First-principles data

Task: estimate the r2SCAN result for Bi₂Ca₆As (space group No. 189).
Answer: ρ_calc 4.40 g/cc, cohesive energy 3.12 eV/atom and D(EF) 0.39 per eV per atom

Task: estimate the r2SCAN result for AuSiBi (space group No. 198).
Answer: volume 22 Å3/atom

Task: estimate the PBE+D3(BJ) result for a 2D form of MoSTe (space group No. 186) (5 layers).
Answer: cleavage energy 0.9 J/m^2

Q: What does PBEsol give for ScYSe₂ (space group No. 164) (wavelength: 633, thickness: 10)?
A: The smallest principal value of ħω_p is 3.53 eV, the reflectance at 633 nm is 46 %, the Q_LSP (−ε′/ε″) at 633 nm is 0.31, the lightness index L* is 63, the a* (redness/greenness) is 15 and the b* color value (+ yellow, − blue) is 17.

Q: What does r2SCAN+D4 give for BiBr₃ (space group No. 14)?
A: The volume is 33 Å3/atom.
Measurements on BiBr3 (P21/c) find a volume of 33.01 Å³/atom (diffraction).

Q: What does PBE give for As substituting for Ge (site 3 of 4) in Si2CGe (space group Cm) (1 in 8)?
A: The a-axis lattice constant is 13.25 Å, the b lattice parameter is 3.493 Å, the cell parameter along the c axis is 12.00 Å, the average nearest-neighbor distance at the 4-coordinate dopant site is 2.376 Å and the change in average atomic volume is 0.179 %.

Q: What does HSE06 give for CsSbO₄H₄ (space group No. 5)?
A: The volume is 14 Å3/atom.

Task: estimate the optB86b-vdW result for SrLiN (space group No. 62).
Answer: volume 16 Å3/atom

Task: estimate the r2SCAN result for Cr₂VP₃ (space group No. 194).
Answer: ρ_calc 4.81 g/cc, formation energy with respect to competing phases 2 meV atom⁻¹, cohesive energy 4.32 eV/atom and D(EF) 0.20 per eV per atom

Q: What does PET-OMAD-S (machine-learned potential) give for ordered Mg₀.₂₅Cd₀.₇₅Te (space group No. 215)?
A: The aggregate shear-wave velocity VS is 1.508 km s⁻¹ and the ΘD (elastic) is 155.9 K.

Q: What does PET-OMAD-S (machine-learned potential) give for ordered Mg₀.₂₅Zn₀.₇₅S (space group No. 215)?
A: The modulus of rigidity (Hill average) is 27.91 GPa, the VRH-averaged elastic modulus E is 73.94 GPa, the max. Γ phonon freq. (computed cell) is 360.7 cm⁻¹, the mixing energy relative to ZnS and MgS in the F4̄3m structure is 10.37 meV atom⁻¹, the Poisson's ratio (Hill) is 0.325 and the longitudinal wave velocity of the polycrystalline aggregate is 5.453 km s⁻¹.

Q: What does PBE give for Li₄BO₂I₃ (space group No. 5)?
A: The ρ_calc is 2.98 g/cc and the cohesive energy is 3.94 eV/atom.

Task: estimate the r2SCAN+D3(BJ) result for brucite MgH₂O₂ (space group No. 164) (at 3 GPa).
Answer: volumetric strain -4.230 %

Task: estimate the GW (G0W0 from PBE) result for zinc-blende BeSe (at 12 GPa).
Answer: calculated band-gap energy 3.4 eV
Experimentally, BeSe (F-43m) at ambient pressure has a band gap of 4.2 eV.

Q: What does r2SCAN+U give for NiS₂O₇ (space group No. 5)?
A: The ρ_calc is 3.32 g/cc.

Task: estimate the PBE+D3 result for rock-salt CaS (-0.8% biaxial strain in the (111) plane).
Answer: calculated minimum direct energy gap 3.094 eV
Experimentally, unstrained CaS (Fm-3m) has a smallest direct gap of 5.34 eV.